Simulation summary

SrZnAl3 [I4mm, tetragonal]
functional: DFT-r2SCAN
G: 49 GPa
Young modulus: 116 GPa

CeYNi4 [F-43m, cubic], no spin
functional: DFT-r2SCAN
G: 50 GPa
Young modulus: 134 GPa

CsCu2AuTe2 [C2/m, monoclinic]
functional: r2SCAN+rVV10
G: 16.1 GPa
Young modulus: 42.1 GPa

WMoO6 [Pmc21, orthorhombic]
functional: r2SCAN+rVV10
G: 55 GPa
Young modulus: 130 GPa

SrAgSn [P-6m2, hexagonal]
functional: DFT-r2SCAN
G: 28 GPa
Young modulus: 69 GPa

Li10Ca2O7 [P-3m1]
functional: DFT-r2SCAN
G: 76 GPa
Young modulus: 179 GPa

AlMoO(PO4)2 [P4/ncc]
functional: r2SCAN+U
G: 35.2 GPa
Young modulus: 78 GPa

CrTaO4 (chromium tantalate) [P2/c, monoclinic]
functional: DFT-r2SCAN
G: 100 GPa
Young modulus: 262 GPa
lab value: CrTaO4 (alloy, P42/mnm): shear modulus 107 GPa, Young's modulus 268 GPa

SrCaRh4As4 [P4/mmm, tetragonal], no spin
functional: DFT-r2SCAN
G: 25 GPa
Young modulus: 67 GPa

BeAl3ThO3(BO3)3 [R32, rhombohedral]
functional: DFT-r2SCAN
G: 57 GPa
Young modulus: 156 GPa

LiBaSb [P63/mmc, hexagonal]
functional: DFT-r2SCAN
G: 25.3 GPa
Young modulus: 60 GPa

RuBe3 [Fm-3m]
functional: DFT-r2SCAN
G: 70 GPa
Young modulus: 185 GPa

LaMoF7 [Pmmn, orthorhombic]
functional: r2SCAN+rVV10
G: 27.7 GPa
Young modulus: 68.3 GPa

LiMgB [P63/mmc]
functional: DFT-r2SCAN
G: 32 GPa
Young modulus: 77 GPa

CsRbNb2O6 [P-1, triclinic]
functional: DFT-r2SCAN
G: 15 GPa
Young modulus: 39 GPa

Sr2EuGa6 [P6/mmm]
functional: DFT-r2SCAN
G: 37.9 GPa
Young modulus: 90 GPa

EuCrO3 [Pm-3m, cubic]
functional: DFT-PBE
G: 94 GPa
Young modulus: 241 GPa

Ca2CdTeO6 [P21/c]
functional: DFT-r2SCAN
G: 58 GPa
Young modulus: 151 GPa

Tl2WO4 (thallium(I) tungstate) [C2, monoclinic]
functional: r2SCAN+rVV10
G: 12 GPa
Young modulus: 31 GPa

BaGdTh2As4 [Imma]
functional: r2SCAN+rVV10
G: 46 GPa
Young modulus: 116 GPa

CaSi2CN2 [Cmc21]
functional: DFT-r2SCAN
G: 125 GPa
Young modulus: 311 GPa

marcasite-type iron diselenide [Pnnm, orthorhombic]
functional: DFT-PBE
G: 93 GPa
Young modulus: 221 GPa

RhCu4Zn2 [R-3m, rhombohedral]
functional: DFT-r2SCAN
G: 48 GPa
Young modulus: 132 GPa

SnB6 [Pm-3m, cubic], no spin
functional: DFT-PBE
G: 76 GPa
Young modulus: 195 GPa